Simulation summary

Within r²SCAN+rVV10, YbBr3 (R-3) is found to have a net spin moment of 0.00 Bohr magnetons per atom.
Within HSE06, N substituting for O in Ca4OCl6 (P63mc) (1 in 4) (remark: doubtful: differences from other cells or methods may come from unequal k-meshes, smearings or other settings) is found to have a highest spin moment of any atom of 0.560 Bohr magnetons.
Dilute substitutional O on the N site in AlTi3N4 (Pm-3m) was studied in r2SCAN (remark: with a chemical potential of -2.84 eV for the replaced atom), where its solution energy relative to the elemental solute equals -4.54 eV.
Within PBEsol, Ni2Mo3O8 (P6_3mc) is found to have a formation energy of -1.60 eV atom⁻¹.
Within r²SCAN+rVV10, LiAlTe2 (I-42d) (at 300 K) is found to have a third-order anharmonic force in classically sampled thermal configurations as a percent of the harmonic force of 21, a percent 4-phonon contribution to τ⁻¹ of heat-carrying phonons of 15 and a percentage of lattice thermal conductivity from wave-like tunnelling of 2.
Within r2SCAN, Ti5Si2Bi2 (Cmce) is found to have a formation energy of -0.55 eV atom⁻¹.
Within PET-MAD-S 1.6 (machine-learned potential), CdY3N (Pm-3m) (remark: without LO-TO splitting) is found to have an ω_max(Γ) of 380 cm^-1.
LaMgFe2Al7 (Pbam) was studied in r2SCAN, where its formation energy equals -0.32 eV atom⁻¹.
Substitutional Sn on the In site in ordered AgIn0.5Al0.5O2 (P-3m1) was studied in HSE06, where its trap level Et − Ev (+/0) equals 1.99 eV and its trap depth Ec − Et (+/0) equals 0.06 eV.
Zr3Mn2Ga (P4/mmm) was studied in r2SCAN (remark: metallic, and in good metals electrons carry most of the heat), where its B/G ratio equals 1.79, its longitudinal sound velocity equals 4.97 km s⁻¹, its shear sound velocity equals 2.81 km s⁻¹, its vm equals 3.13 km s⁻¹, its Debye temp. equals 350 K and its minimal lattice thermal conductivity (k_min) equals 0.83 W m⁻¹ K⁻¹.
Substitutional I on the Se site in OsSbSe (P2_1/c) (defect formation energy minimized over growth conditions) was studied in r²SCAN with HSE06 band edges, where its E_form at the VBM (q = +1) equals 1.59 eV, its E_form at the VBM (q = 0) equals 2.84 eV and its E_form at the VBM (q = -1) equals 4.15 eV.
Within r²SCAN's bands fitted to HSE06's (with spin-orbit coupling), SrIn2P2 (P6_3/mmc) is found to have an Eg of the adopted band structure in HSE06 with spin-orbit interaction of 0.96 eV.
Within r2SCAN, Sc4SbN3 (P6_3/mmc) is found to have a ratio of absorption cross-section to particle volume for a small sphere suspended in water at wavelengths of 400 to 700 nm of 28 μm²/μm³ and a ratio of absorption cross-section to particle volume for a small sphere suspended in water at wavelengths of 700 to 1350 nm of 6.7 μm²/μm³.
MnAsSe (Pmn2_1) was studied in r2SCAN, where its per-atom electron population of the occupied Se(4p) states equals 4.6 and its Se 4p-band center vs. EF (occupied states) equals -4.05 eV.
Within a fit to the RPA's screening (on r²SCAN's bands), Y2TeS2 (Immm) is found to have an inverse screening length of 1.21 Å⁻¹.
Within r²SCAN+rVV10, a random alloy of Ag0.25Cu0.75InSe2 (I-42d) is found to have a mean nearest-neighbour Ag–Se distance of 2.61 angstrom and a mean nearest-neighbour Cu–Se distance of 2.41 angstrom.
1L h-BN on a V (110) electrode was studied in r²SCAN+rVV10, where its rigid work of separation equals 1.518 J/m², its interlayer spacing at the contact equals 2.117 angstrom, its work function Φ of the contact equals 4.853 eV and its change in vacuum level upon adsorption of the 2D material equals -1.512 eV.
TiMnTe8 (P422) was studied in LDA, where its net spin moment equals 0.25 Bohr magnetons per atom.
Nb0.58Zr0.18Te0.24O2.29 glass was studied in r²SCAN+rVV10 (remark: a learned potential made the glass; this method failed its lab check; its conductivities tend to be low), where its Allen-Feldman thermal conductivity at 100 K equals 0.380 W m⁻¹ K⁻¹, its Allen-Feldman thermal conductivity at 150 K equals 0.518 W m⁻¹ K⁻¹, its Allen-Feldman thermal conductivity at 200 K equals 0.615 W m⁻¹ K⁻¹, its Allen-Feldman thermal conductivity at 250 K equals 0.685 W m⁻¹ K⁻¹, its Allen-Feldman thermal conductivity at 400 K equals 0.802 W m⁻¹ K⁻¹ and its Allen-Feldman thermal conductivity at 500 K equals 0.839 W m⁻¹ K⁻¹.
CoMn2Te4 (Fd-3m) was studied in r2SCAN, where its electric field gradient Vzz at Co equals 0.00 ×10²¹ V/m², its electric field gradient Vzz at Mn equals 0.47 ×10²¹ V/m², its asymmetry parameter of the electric field gradient at Mn equals 0.00, its abs(CQ) for Mn equals 3.78 MHz, its max. NQR freq. (Mn) equals 1.13 MHz and its electric field gradient Vzz at Te equals -4.25 ×10²¹ V/m².
Within r2SCAN, Y2Ir3CuSi4 (P-4m2) is found to have a density of states at the Fermi energy of 0.44 per eV per atom.
Within r²SCAN+U, SrV2O(PO4)2 (Pnma) (at 300 kelvin) is found to have a lattice thermal conductivity of 1.6 W m⁻¹ K⁻¹, a lattice thermal conductivity κ_pure of isotopically pure material of 1.6 W m⁻¹ K⁻¹, a lattice thermal conductivity at a grain size of 100 nm of 1.5 W m⁻¹ K⁻¹, a phonon thermal diffusivity Dph of 0.72 mm²/s, a volumetric heat capacity at constant volume of 2.22 MJ/(m³ K) and a heat-capacity-weighted anharmonic phonon linewidth as a percentage of frequency of 3.8.
Within r²SCAN+SOC, holes in Ca5SnTe6 (C2/m) is found to have a thermoelectric power at 600 K and a carrier density of 1e+18 cm⁻³ of 722 μV K⁻¹, a thermoelectric power at 600 K and a carrier density of 1e+19 cm⁻³ of 524 μV K⁻¹, a thermoelectric power at 600 K and a carrier density of 1e+20 cm⁻³ of 327 μV K⁻¹ and a thermoelectric power at 600 K and a carrier density of 1e+21 cm⁻³ of 135 μV K⁻¹.
K2Zn3ScF12 (R-3m) was studied in r2SCAN, where its ⟨V_Bader⟩(K) equals 24.4 Å^3, its ⟨V_Bader⟩(Zn) equals 7.8 Å^3, its ⟨V_Bader⟩(Sc) equals 8.0 Å^3 and its ⟨V_Bader⟩(F) equals 15.7 Å^3.
Within r²SCAN+U, BiNiTaO6 (P4_2nm) is found to have a relative change in magnetic moment per unit volumetric strain, (dM/M)/(dV/V) of 0.02 and an incompressibility K of 174 GPa.
Within r2SCAN, LiEu3SiO4Cl3 (Pmna) is found to have an electron effective mass of 0.50 m₀.
Within LDA, BaCu2Se2 (P-3m1) is found to have a volume per atom of 21.2 A^3/atom. As measured, BaCu2Se2 (Pnma) has a volume of 21.78 Å³/atom (diffraction).
ordered Ga0.5Al0.5P (R3m) was studied in r2SCAN, where its E(VB) − E(VB−1) equals 0.00 eV.
Within PBEsol, LuSbO4 (P2_1/c) (with the lattice vectors of LuBiO4) is found to have a modulus of rigidity (Hill average) of 38.39 GPa, a VRH Young's modulus of 102.2 GPa, a VRH Poisson's ratio of 0.331, a longitudinal wave velocity of the polycrystalline aggregate of 4.431 km s⁻¹ and a S-wave velocity of the polycrystalline material of 2.230 km s⁻¹.
HfVSb (I4/mmm) was studied in PBEsol, where its elastic tensor component C33 equals 260.1 GPa, its elastic tensor component C44 equals 29.75 GPa, its VRH Poisson's ratio equals 0.351, its longitudinal wave velocity of the polycrystalline aggregate equals 4.348 km s⁻¹, its S-wave velocity of the polycrystalline material equals 2.083 km s⁻¹ and its Debye temperature derived from elastic moduli equals 262.7 K.
Within r2SCAN, Ca2Ni4GeSb3 (P-4m2) is found to have a Ca 3d contribution to N(EF) in states per eV per Ca atom of 0.30, a Ni 3d contribution to N(EF) in states per eV per Ni atom of 0.62, a Ge 4s contribution to N(EF) in states per eV per Ge atom of 0.10, a Ge 4p contribution to N(EF) in states per eV per Ge atom of 0.28, a Sb 5s contribution to N(EF) in states per eV per Sb atom of 0.040 and a Sb 5p contribution to N(EF) in states per eV per Sb atom of 0.41.
Within HSE06+D3, γ-CuI (F-43m) is found to have a theoretical band gap of 2.74 eV. Experiment gives CuI (F-43m) a band gap of 3.0 eV.